Calculated properties

At the r²SCAN level, tetragonal La2FeZnN in P4/mmm shows an electron occupation of the 3d subshell per zinc atom of 9.9, a centre of gravity of the occupied Zn 3d states with respect to the Fermi energy of -7.29 eV, an electron occupation of the 2p subshell per nitrogen atom of 4.1 and a centre of gravity of the occupied N 2p states with respect to the Fermi energy of -4.29 eV.
According to r²SCAN+rVV10, monoclinic LaY2In3Te6 in C2/m has an Y–Te nearest-neighbor distance of 3.09 Å, a La–Te nearest-neighbor distance of 3.20 Å and an In–Te nearest-neighbor distance of 3.33 Å.
According to r²SCAN, tetragonal NbMoCr2N2 in P4mm (-0.5% biaxial strain in the (001) plane) has a length of lattice vector a of 2.967 Å, a c-axis length of 7.325 Å, a D_calc of 8.260 g cm⁻³, an average nearest-neighbour interatomic distance of 2.058 Å, a minimum first-shell distance around N of 1.981 Å and a longest N bond length in the first coordination shell of 2.320 Å.
According to r²SCAN, hexagonal Mo4Fe3 in P6/mmm has a plasma frequency of 3.33 eV, a √⟨v_F²⟩ of 2.45 ×10⁵ m/s, a figure of merit ρ_0λ of 12.2 ×10⁻¹⁶ Ω m², a lowest Drude plasma frequency of 3.17 eV, a largest principal plasma frequency of 3.41 eV and a resistivity scaling figure of merit ρλ for the best axis of 11.6 ×10⁻¹⁶ Ω m².
According to r²SCAN+rVV10, orthorhombic Rb2Ag2HfTe4 in C222 has a formation enthalpy of -0.86 eV/atom.
At the r²SCAN level, Cs2Bi(CO3)2 in C2/m shows a hole effective mass along [010] of 20 m₀ and a hole mass along an axis tilted 9° from [10−1] of 45 m₀.
At the HSE06+D3 level, corundum-type divanadium trioxide in R-3c shows a mean atomic volume of 9.8 Å3/atom. In the lab, V2O3 (R-3c) shows a volume of 9.86 Å³/atom (diffraction).
At the r²SCAN+rVV10 level, CsBr2F in P4/mmm shows an unsigned quadrupole coupling constant (QCC) of Br of 729 MHz, a highest nuclear quadrupole resonance frequency of bromine of 365 MHz, a fluorine electric field gradient (V_zz) of 8.96 ×10²¹ V/m² and an asymmetry parameter of the electric field gradient at F of 0.00.
According to r²SCAN, half-Heusler HfNiSi (at 300 K) has a median mean free path of heat carriers of 440 nm, a median heat-carrier speed of 3.1 km s⁻¹ and a median phonon lifetime (heat-carrying modes) of 130 ps.
At the GGA-PBEsol level, FePt12In3 in P4/mmm shows a DOS within ~0.4 eV of E_F of 0.703 states/eV per atom, a spin polarization near the Fermi level of -0.24 % and a largest on-site spin moment of 3.345 μB.
According to r²SCAN with HSE06 band edges, the point defect C_O in rhombohedral copper scandium oxide has a zero-phonon line (ZPL) for electron capture at q = 0 of 1.86 eV, a lattice relaxation energy for electron capture by the 0 charge state of 0.49 eV, a ⟨ħω⟩ (e⁻ capture, initial q = 0) of 56 meV, a lower bound on the Huang–Rhys factor S for electron capture in charge state 0 of 8.7, a classical ΔE_b for nonradiative electron capture at charge 0 of 0.96 eV and an emission peak energy for radiative electron capture in charge state 0 of 1.37 eV.
According to r²SCAN+rVV10, the (22-1) surface of Bi2FeMoO7 in Cc (remark: may be polar) has a surface energy of 0.82 J/m^2.
At the r²SCAN+rVV10 level, monoclinic Cs5H3I2 in C2/m shows a hull distance of 35 meV/atom, an energy of cohesion of 2.25 eV/atom, a D_calc of 3.69 g cm⁻³ and a formation energy per atom including spin-orbit coupling of -0.861 eV/atom.
At the GGA-PBEsol level, Al4BSb5 in Imm2 shows a K_0 of 59 GPa.
According to r²SCAN+rVV10, rhombohedral Cu2PtCl6 in R-3 has a calculated energy band gap of 1.00 eV.
At the r²SCAN+rVV10 level, amorphous Zn58Sn42 oxide (remark: a learned potential made the glass) shows an electronic contribution to the dielectric constant of 4.29 and a static relative permittivity of 14.7.